N12 gives AgCsMgSe2 in Cmme, No. 67 a direction-averaged optical dielectric constant of 4.770 and an orientationally averaged refractive index in the long-wavelength limit of 2.184.
HSE06 predicts that Nb2O7Sr3 in I4/mmm, No. 139 has a theoretical bandgap energy of 0.00 eV.
r2SCAN predicts that B6NbTi2V2 in Cmmm, No. 65 has a shear modulus of 228 GPa, an elastic modulus of 530 GPa, a Poisson's ratio ν of 0.16, a mass density of 5.60 g/cc, a bulk modulus −V(∂P/∂V) of 261 GPa and a universal anisotropy index A^U of 0.12.
HSE12 gives Au5PSi in P4/mmm, No. 123 a volume of 17.7 Å³/atom.
r2SCAN+U predicts that Fe3Li5O10Sn2 in P-1, No. 2 has a total magnetic moment per atom of 0.00 μB per atom.
r2SCAN gives ordered V2Ge0.5Si0.5N in P-6m2, No. 187 a Curie temperature of 250 K, a mean-field transition temperature T_MF of 491 K and a magnon band width of 384 meV.
r2SCAN+rVV10 predicts that Ag2Br8RbZr in P-1, No. 2 has a total magnetic moment per atom of 0.00 μB per atom.
r2SCAN predicts that In2MgSn5 in Imm2, No. 44 has a heat of formation of 0.11 eV per atom.
HSE06 gives RaDyAgS3 in C2/m (remark: 4f levels left out) a theoretical minimum direct energy gap of 2.02 eV, a bandgap calculated with spin–orbit coupling (SOC) of 1.95 eV and a theoretical minimum direct band gap with spin-orbit coupling of 2.00 eV.
r2SCAN+rVV10 gives C10H8N14O10 in P-1, No. 2 an E_hull of 553 meV atom⁻¹, an energy of cohesion of 4.65 eV per atom and a mass density of 1.91 g/cc.
PET-OMat-S (machine-learned potential) gives HgS2Sn3Te2 in Cm, No. 8 a volume of 32.3 Å³/atom.
Measurements on NdGaO3 (Pnma) find a smallest direct gap of 6.29 eV (generalized ellipsometry). PBE predicts that NdGaO3 in Pnma (remark: 4f levels left out) has a theoretical minimum direct energy gap of 3.55 eV.
r2SCAN+rVV10 with HSE06 band edges gives sulfur replacing chlorine in AcCl3 in P63/m, No. 176 an ε(+1/+3) − E_v of 0.95 eV, an E_c − ε(+1/+3) of 5.42 eV, an ε(0/+1) − E_v of 1.73 eV, an E_c − ε(0/+1) of 4.64 eV, an ε(-1/0) − E_v of 2.55 eV and an E_c − ε(-1/0) of 3.82 eV.
PBEsol gives AlO4W in C2/m, No. 12 (+1% biaxial strain in the (001) plane) a lowest Γ-point phonon frequency excluding acoustic modes (imaginary reported as negative) of 150.4 cm^-1.
Measurements on unstrained NOTa (P21/c) find a volume of 10.76 Å³/atom (diffraction). PBEsol gives anatase-type NOTa (-1.5% biaxial strain in the (001) plane) a volume of 12.9 Å³/atom.
PBEsol gives MnTiF6 in R-3 a Voigt–Reuss–Hill shear modulus of 19.32 GPa, an E_Hill of 37.19 GPa, a C11 of 34.88 GPa, a C12 of -16.63 GPa, a C13 of 9.18 GPa and a C33 of 52.12 GPa.
PBEsol gives MnFe11Ir4 in Pm-3m (-1.6% biaxial strain in the (001) plane) a total magnetic moment per atom of 2.06 μB per atom.
SOGGA gives ordered In0.5Ga0.5P0.25As0.75 in P3m1, No. 156 a volume of 24.4 Å³/atom.
Experimentally, BaFe12O19 (P63/mmc) has a saturation moment per atom of 0.616 μB (M-type magnetoplumbite). HSE06 gives BaFe12O19 in P63/mmc, No. 194 a total magnetic moment per atom of 0.62 μB per atom.
PBEsol gives CaLaRuCu in Amm2 a volume of 22.3 Å³/atom.
r2SCAN predicts that an Y/Si(001) Schottky contact has an interface energy E_int of -2.05 J/m².
r2SCAN+rVV10 gives BeSe(111)A covered by Cu(111), lattice match 3 (remark: this method failed a lab check: work of separation) a work of separation per unit area of 1.00 J/m².
r2SCAN predicts that BaBiO6Ta in P-31c, No. 163 has a Bi quadrupolar coupling constant C_Q (absolute value) of 50.7 MHz, a highest Bi NQR frequency of 8.45 MHz, an electric field gradient (EFG) V_zz at tantalum nuclei of 1.63 ×10²¹ V/m², an asymmetry parameter of the electric field gradient at Ta of 0.00, a Ta quadrupolar coupling constant C_Q (absolute value) of 125 MHz and a highest Ta NQR frequency of 26.7 MHz.
r2SCAN gives C15 LaPt2 in Fd-3m, No. 227 a density of states at the Fermi level of 0.30 per eV per atom.
r2SCAN predicts that AuHf4N2Sn in P-6m2, No. 187 has a d_NN(Hf–N) of 2.24 Å, a d_NN(Hf–Au) of 2.89 Å and a d_NN(Hf–Sn) of 3.02 Å.
As measured, MoO3 (α, orthorhombic) has a band gap of 3.0 eV (bulk, approximate value). r2SCAN + spin-orbit coupling gives MoO3 in Pna21, No. 33 a r2SCAN-calculated gap including spin-orbit effects of 2.18 eV.
B3LYP gives Al5P3As2 in Cm (at 2 GPa) a theoretical minimum vertical band gap of 3.187 eV.
r2SCAN+U predicts that Nd3O12Ti4 in Pnma, No. 62 has an electron DOS mass m_de of 2.2 mₑ, an effective density of states in the conduction band at 300 K of 8.1e+19 per cm³, an energy of the next same-spin conduction band above the lowest conduction band of 0.00 eV, an effective mass (holes) of 19 mₑ, a hole density-of-states effective mass of 13 mₑ and a N_V (300 K) of 1.1e+21 per cm³.
AM05 predicts that Ca2HfSnO6 in C2/m (remark: doubtful) has a m_h* (harmonic average over directions) of 2.507 mₑ.
optB88-vdW gives KRb3Sr4Bi4 in I4mm (+3.6% biaxial strain in the (001) plane) a theoretical bandgap energy of 0.55 eV.
r2SCAN+rVV10 with HSE06 band edges gives a HfSe2/PtTe2 heterobilayer (remark: unreliable, as it has next to no gap; this method failed a lab check: barrier for holes) a VBO (PtTe2 relative to HfSe2) of 1.19 eV.
r2SCAN predicts that C2MoY in Pnma, No. 62 has an ε″ (interband, 3 eV) of 13 and an ε″ (interband, 5 eV) of 9.7.